AcCuSe₂ [Cmc2₁] by r²SCAN → E_f -1.5 eV atom⁻¹
RbCuTe [P6₃mc] by a learned potential, which relaxed it where DFT didn't → MLIP-relaxed volume 31.73 Å³ per atom, formation energy (MLIP relaxation, no DFT) -0.639 eV atom⁻¹, MLIP hull distance at the MLIP-optimized geometry 79 meV/atom
ZrRu₂Si₂ [I4/mmm] by r²SCAN → crystallographic density D_x 7.48 g cm⁻³, cohesive energy per atom 6.36 eV atom⁻¹, density of states at the Fermi level 0.32 per eV per atom
Be₂GaAsTe₂ [P3m1] by r2SCAN+rVV10 → crystallographic density D_x 5.15 g cm⁻³, E_hull (compound itself excluded from the hull) 12 meV/atom, cohesive energy per atom 3.59 eV atom⁻¹
La₂Ti₂Ge₂H₃ [I4/mmm] by r2SCAN+rVV10 → crystallographic density D_x 5.93 g cm⁻³, E_hull (compound itself excluded from the hull) -42 meV/atom, cohesive energy per atom 4.55 eV atom⁻¹, density of states at the Fermi level 0.33 per eV per atom
BaCd₂I₂Br₄ [I4/mmm] by r²SCAN → clamped-ion dielectric permittivity ε(∞) 4.31
CdMgSeTe [P4/mmm] by PET-OMAD-S (machine-learned potential) → isotropic shear modulus μ (Hill approximation) 28.96 GPa, Young's modulus E in the Hill approximation 74.92 GPa, elastic stiffness constant C11 97.98 GPa, elastic stiffness constant C12 54.12 GPa, elastic stiffness constant C13 32.46 GPa, elastic stiffness constant C33 111.2 GPa
La2Fe5Ni12 [C2/m] by r²SCAN → cell volume per atom 13 Å³ per atom
Mo₃Be [Pm3̄n] by r²SCAN → net spin moment 0.0 μ_B/atom
rock-salt CsF [Fm-3m] by GGA-PBEsol → cell volume per atom 26 Å³ per atom; vs measured: volume 27.11 Å³/atom (diffraction)
Au₅Ag [R32] by r2SCAN+D3(BJ)-ATM+SOC → cell volume per atom 17 Å³ per atom
RbO₃I [R3m] by GGA-PBEsol (remark: without LO-TO splitting) → highest Γ-point phonon frequency 703 cm-1